Mg₂Pd₃Au (space group Cmmm) / r2SCAN / hull distance: 0.0 meV per atom / cohesive energy (E_coh): 3.80 eV/atom / Fermi-level density of states: 0.24 per eV per atom / Sommerfeld parameter γ from the bare DOS at EF: 3.48 mJ/(mol K²) / density ρ: 9.90 g/cm3 / energy of formation including the spin-orbit interaction: -0.611 eV/atom
YRhP (space group P-6m2) / r2SCAN / hull distance: 44 meV per atom / cohesive energy (E_coh): 5.68 eV/atom / Fermi-level density of states: 0.53 per eV per atom / Sommerfeld parameter γ from the bare DOS at EF: 3.75 mJ/(mol K²) / density ρ: 6.65 g/cm3
SrCaSi₄ (space group I4̄m2) / r2SCAN / hull distance: 24 meV per atom / cohesive energy (E_coh): 4.16 eV/atom / Fermi-level density of states: 0.26 per eV per atom / Sommerfeld parameter γ from the bare DOS at EF: 3.72 mJ/(mol K²) / density ρ: 3.07 g/cm3 [measured: SrCaSi4 (P-3m1): density = 2.93 g/cm³ (directly measured density)]
BaAlSn (space group P6₃/mmc) / r2SCAN / hull distance: 8 meV per atom / cohesive energy (E_coh): 3.53 eV/atom / Fermi-level density of states: 0.55 per eV per atom / Sommerfeld parameter γ from the bare DOS at EF: 3.90 mJ/(mol K²) / density ρ: 4.81 g/cm3 / energy of formation including the spin-orbit interaction: -0.570 eV/atom
Nb₅FeRu₁₀B₄ (space group P4/m) / r2SCAN / hull distance: 0.0 meV per atom / cohesive energy (E_coh): 6.71 eV/atom / Fermi-level density of states: 0.31 per eV per atom / Sommerfeld parameter γ from the bare DOS at EF: 14.8 mJ/(mol K²) / density ρ: 10.06 g/cm3
Nb₄Fe₄Si₇ (space group I4/mmm) / r2SCAN / hull distance: 0.0 meV per atom / cohesive energy (E_coh): 5.67 eV/atom / Fermi-level density of states: 0.50 per eV per atom / Sommerfeld parameter γ from the bare DOS at EF: 17.5 mJ/(mol K²) / density ρ: 6.63 g/cm3
Nb₈C₃N₂ (space group C2/m) / r2SCAN / hull distance: 52 meV per atom / cohesive energy (E_coh): 7.25 eV/atom / Fermi-level density of states: 0.33 per eV per atom / Sommerfeld parameter γ from the bare DOS at EF: 10.3 mJ/(mol K²) / density ρ: 7.92 g/cm3
PdTe₂ (palladium ditelluride) (space group Cmce) / r2SCAN+rVV10 / hull distance: 37 meV per atom / cohesive energy (E_coh): 3.46 eV/atom / Fermi-level density of states: 0.45 per eV per atom / Sommerfeld parameter γ from the bare DOS at EF: 3.21 mJ/(mol K²) / density ρ: 7.78 g/cm3 / energy of formation including the spin-orbit interaction: -0.308 eV/atom [measured: PdTe2 (CdI2 type, P-3m1): density = 8.29 g/cm³ (polycrystal); PdTe2 (P-3m1): formation enthalpy = -75.75 kJ/mol (298.15 K, solution calorimetry); PdTe2 (P-3m1): Sommerfeld coefficient = 6 mJ/(mol K²) (from 0.4 to 3 K, from the normal state's heat capacity, on a single crystal)]
LaScNiP₂ (space group P6₃mc) / r2SCAN / hull distance: 7 meV per atom / cohesive energy (E_coh): 5.37 eV/atom / Fermi-level density of states: 0.03 per eV per atom / Sommerfeld parameter γ from the bare DOS at EF: 0.35 mJ/(mol K²) / density ρ: 5.31 g/cm3
Zr₆PtBi₂ (space group P6̄2m) / r2SCAN / hull distance: 0.0 meV per atom / cohesive energy (E_coh): 5.54 eV/atom / Fermi-level density of states: 0.63 per eV per atom / Sommerfeld parameter γ from the bare DOS at EF: 13.41 mJ/(mol K²) / density ρ: 9.40 g/cm3 / energy of formation including the spin-orbit interaction: -0.588 eV/atom
ScCuP₂ (space group Fmm2) / r2SCAN / hull distance: 58 meV per atom / cohesive energy (E_coh): 4.54 eV/atom / Fermi-level density of states: 0.15 per eV per atom / Sommerfeld parameter γ from the bare DOS at EF: 1.44 mJ/(mol K²) / density ρ: 4.67 g/cm3
Pt₁₂Sn₃Bi (space group P4/mmm) / r2SCAN / hull distance: 49 meV per atom / cohesive energy (E_coh): 5.29 eV/atom / Fermi-level density of states: 0.27 per eV per atom / Sommerfeld parameter γ from the bare DOS at EF: 10.4 mJ/(mol K²) / density ρ: 18.12 g/cm3 / energy of formation including the spin-orbit interaction: -0.223 eV/atom
SrScPt2Ga2 (space group P-3m1) / r2SCAN / hull distance: 0.0 meV per atom / cohesive energy (E_coh): 4.86 eV/atom / Fermi-level density of states: 0.55 per eV per atom / Sommerfeld parameter γ from the bare DOS at EF: 7.74 mJ/(mol K²) / density ρ: 8.88 g/cm3 / energy of formation including the spin-orbit interaction: -1.039 eV/atom
Ba₂Au₃Ge₅ (space group Ibam) / r2SCAN / hull distance: 11 meV per atom / cohesive energy (E_coh): 3.87 eV/atom / Fermi-level density of states: 0.31 per eV per atom / Sommerfeld parameter γ from the bare DOS at EF: 7.3 mJ/(mol K²) / density ρ: 8.96 g/cm3 / energy of formation including the spin-orbit interaction: -0.509 eV/atom
Ta2NbB6 (space group P6/mmm) / r2SCAN / hull distance: 44 meV per atom / cohesive energy (E_coh): 7.32 eV/atom / Fermi-level density of states: 0.34 per eV per atom / Sommerfeld parameter γ from the bare DOS at EF: 7.20 mJ/(mol K²) / density ρ: 10.48 g/cm3 / energy of formation including the spin-orbit interaction: -0.703 eV/atom
Pt₅S₄ (space group P2₁/c) / r2SCAN / hull distance: 73 meV per atom / cohesive energy (E_coh): 4.88 eV/atom / Fermi-level density of states: 0.32 per eV per atom / Sommerfeld parameter γ from the bare DOS at EF: 6.84 mJ/(mol K²) / density ρ: 12.08 g/cm3 / energy of formation including the spin-orbit interaction: -0.395 eV/atom